Simulation summary

Task: estimate the r2SCAN result for Co$_2$Hf$_2$Pt [P4/mbm].
Answer: calculated band gap with SOC 0.00 eV

Task: estimate the r2SCAN result for B$_3$Ca$_4$LuO$_{10}$ [Cm] (for T = 300 K).
Answer: lattice thermal conductivity along the b axis 1.5 W/mK

Task: estimate the PBEsol ΔSCF, scaled to measurement result for Gd3Sc2Al3O12 [Ia-3d].
Answer: estimated position of the lowest-energy 4f–5d absorption of trivalent cerium 2.71 eV

Task: estimate the r²SCAN+rVV10 result for RbKGeSeS2 [C2/m].
Answer: n(Ge 4p) per atom summed over filled states 2.2, n(Se 4p) per atom summed over filled states 4.9, mean energy of the filled selenium 4p states measured from the valence band edge -1.00 eV, n(S 3p) per atom summed over filled states 4.8 and mean energy of the filled sulfur 3p states measured from the valence band edge -1.77 eV

Q: What does HSE06 give for F on Te's site in CdZn3Te4 [P-43m]?
A: The ε(+/−) − E$_v$ is 1.30 eV and the E$_c$ − ε(+/−) is 0.74 eV.

Q: What does PBEsol give for Al$_2$B$_2$Cr$_3$ [Cmmm] (+2% biaxial strain parallel to (001)) (remark: not the ground state)?
A: The calculated band-gap energy is 0.00 eV.

Q: What does r2SCAN give for AuHgNi$_{10}$ [C2/m] (under +6.75% shear between [010] and [100])?
A: The magnetization M is 0.56 μ_B/atom.

Q: What does AM05 give for Cl$_2$IKLi$_2$ [I$\bar{4}$2m]?
A: The effective mass of electrons is 0.41 m0.

Q: What does r2SCAN give for Na2SrGdF8 [I-4m2]?
A: The n(Gd 5d) per atom summed over filled states is 1.0, the centroid of the occupied Gd 5d PDOS (E$_F$ = 0) is -2.08 eV, the n(Gd 4f) per atom summed over filled states is 6.9, the centroid of the occupied Gd 4f PDOS (E$_F$ = 0) is -1.63 eV, the n(F 2p) per atom summed over filled states is 5.6 and the centroid of the occupied F 2p PDOS (E$_F$ = 0) is -1.21 eV.

Q: What does r²SCAN+U give for BaLa$_2$O$_5$V [Immm]?
A: The mean atoms-in-molecules (AIM) charge on Ba is 1.53 e, the mean atoms-in-molecules (AIM) charge on La is 2.00 e, the mean atoms-in-molecules (AIM) charge on V is 1.56 e and the mean atoms-in-molecules (AIM) charge on O is -1.42 e.

Task: estimate the r2SCAN result for ordered Ta$_{0.5}$Nb$_{0.5}$Pt$_4$ [Cmmm].
Answer: mass density 19.43 g/cc, average nearest-neighbor distance 2.782 angstrom, unit cell dimension a 3.949 angstrom, lattice parameter b 20.12 angstrom, c lattice constant 3.947 angstrom and average nearest-neighbor distance at the 12-coordinate Nb site 2.782 angstrom

Q: What does r2SCAN give for Nb3Pt on H-terminated diamond(001)?
A: The areal energy density of the interface is 2.50 J/m^2.

Q: What does r2SCAN give for F$_6$N$_2$Zr$_3$(0001) surface [P$\bar{6}$2m] (remark: may be polar)?
A: The surface energy per unit area is 1.73 J/m^2.

Task: estimate the r²SCAN+U+rVV10 result for F$_5$Se$_2$V [P$\bar{1}$].
Answer: shear elastic modulus 21.2 GPa, E 53.1 GPa, Poisson's ratio (μ) 0.25, mass density 4.00 g/cc, modulus of hydrostatic compression 23.8 GPa and A$_U$ 7.9

Task: estimate the r2SCAN result for Sc$_6$YZr$_2$ [P$\bar{6}$m2].
Answer: resistivity × MFP, worst axis 249 ×10⁻¹⁶ Ω m² and charge-current spin polarization P$_j$ 3 %

Q: What does r²SCAN+rVV10 give for AuBr$_4$Rb [P2$_1$/c]?
A: The average volume of rubidium atoms by Bader partitioning is 28.3 Å3, the average volume of gold atoms by Bader partitioning is 23.4 Å3 and the average volume of bromine atoms by Bader partitioning is 35.9 Å3.

Task: estimate the r2SCAN result for Se$_8$Ta$_5$ [C2/m].
Answer: normalized volume derivative of the magnetic moment, (V/M)(dM/dV) 0.98 and modulus of hydrostatic compression 79.9 GPa

Q: What does r²SCAN+rVV10 give for SiNH glass (atomic ratio Si:N:H = 60:19:21, density 2.312 g/cm³) (remark: a learned potential made the glass; this method failed its lab check; its conductivities tend to be low)?
A: The Allen-Feldman thermal conductivity at 300 K is 0.662 W/mK and the coefficient of thermal diffusivity at 300 K is 0.364 mm²/s.

Q: What does r²SCAN and r²SCAN+rVV10 give for Ca$_4$GeSe$_5$ [I4]?
A: The optical dielectric constant is 6.44, the ionic permittivity is 18.8, the index of refraction is 2.54, the optical birefringence is 0.003, the reflectance in the transparent region below the gap is 0.189 and the electronic dipole polarizability is 39.1 Å³ per formula unit.

Q: What does r2SCAN give for NbO$_6$Sr$_2$Y [Fm$\bar{3}$m]?
A: The ΔE$_{hull}$ is 69 meV atom⁻¹, the energy of cohesion is 6.44 eV atom⁻¹ and the mass density is 5.18 g/cc.

Task: estimate the r²SCAN+rVV10 result for the Mo(110)/YAlO$_3$(001) interface (remark: this method failed a lab check: a work of adhesion's change between two substrates).
Answer: interfacial cleavage energy 1.94 J/m^2, work of adhesion (limited to the metal's work of cohesion) 1.94 J/m^2 and contact angle 115 deg

Task: estimate the r2SCAN result for Sb$_4$Zr$_5$ [P6$_3$/mcm].
Answer: imaginary dielectric function ε$_2$ (interband only) at 0.5 eV 47, imaginary dielectric function ε$_2$ (interband only) at 0.75 eV 54, imaginary dielectric function ε$_2$ (interband only) at 1 eV 45, imaginary dielectric function ε$_2$ (interband only) at 1.25 eV 34, imaginary dielectric function ε$_2$ (interband only) at 1.5 eV 28 and imaginary dielectric function ε$_2$ (interband only) at 2 eV 14

Task: estimate the r2SCAN result for GeHfRu(11$\bar{2}$1) surface [P$\bar{6}$2m] (terminated by 2 Ge, with 2 Hf beneath and, on the other side, RuGe-terminated, with Hf beneath).
Answer: avg. surface energy γ$_s$ 1.82 J/m^2 and mean surface stress (f$_{xx}$ + f$_{yy}$)/2 (tension positive) 1.7 N/m

Task: estimate the HSE06 result for Te on the S site (site 1 of 3) in Cd$_2$S$_3$Se$_3$Zn$_4$ [P3m1] (substitution level 1/12).
Answer: substitution energy 0.59 eV

Task: estimate the r2SCAN result for Co$_2$Te$_4$Zn [Fd$\bar{3}$m].
Answer: average phonon frequency ⟨ω⟩ 157 cm^-1, Debye temp. (from avg. phonon frequency) 301 K, largest gap in the phonon spectrum 32 cm^-1, zero-point energy correction 29.1 meV atom⁻¹ and specific heat at constant volume at 298 K 0.238 J/(g K)

Task: estimate the r2SCAN result for SrSiF6 [R-3m].
Answer: mean atomic volume 11.6 A^3/atom

Task: estimate the r2SCAN result for a dilute solid solution of ruthenium in NbP [I4$_1$md] (remark: it replaces Nb).
Answer: dissolution enthalpy under solute-saturated conditions 1.14 eV and ΔV on adding the solute -4.9 Å³ per solute atom

Task: estimate the r2SCAN result for P$_2$Sc$_3$Se [P6$_3$/mmc].
Answer: resistivity × MFP, worst axis 431 ×10⁻¹⁶ Ω m²

Task: estimate the r²SCAN+U result for NiO$_5$Tc [C2/c].
Answer: spacing between the uppermost valence band and the next one of like spin 0.13 eV

Q: What does HSE06 give for CuHfSe$_3$Tl [Cmcm]?
A: The calculated min. direct gap is 1.29 eV, the calculated band gap with SOC is 1.19 eV and the calculated min. direct gap (incl. SOC) is 1.24 eV.

Task: estimate the r2SCAN result for Bi2(SeO3)2(SeO4) [C2/c].
Answer: mean atoms-in-molecules (AIM) charge on Bi 2.11 e, mean atoms-in-molecules (AIM) charge on Se 2.40 e and mean atoms-in-molecules (AIM) charge on O -1.14 e

Task: estimate the r²SCAN+SOC result for holes in the valence band of ordered Ga$_{0.5}$Al$_{0.5}$Sb [R3m] (remark: The undoped crystal's own electrons and holes change the coefficient by 10 μV/K or more up to 10¹⁸ per cm³ at 600 K and up to 10¹⁹ at 900 K, and the second set's often at heavier doping and lower temperature too. Those values hang on the gap, and on giving electrons and holes the same relaxation time. r2SCAN usually makes a gap too narrow. HSE06 gives these bands a gap of 0.81 eV).
Answer: (PF/τ)_max (300 K) 4.7 ×10¹⁰ W/(m K² s), (PF/τ)_max (600 K) 16 ×10¹⁰ W/(m K² s) and (PF/τ)_max (900 K) 33 ×10¹⁰ W/(m K² s)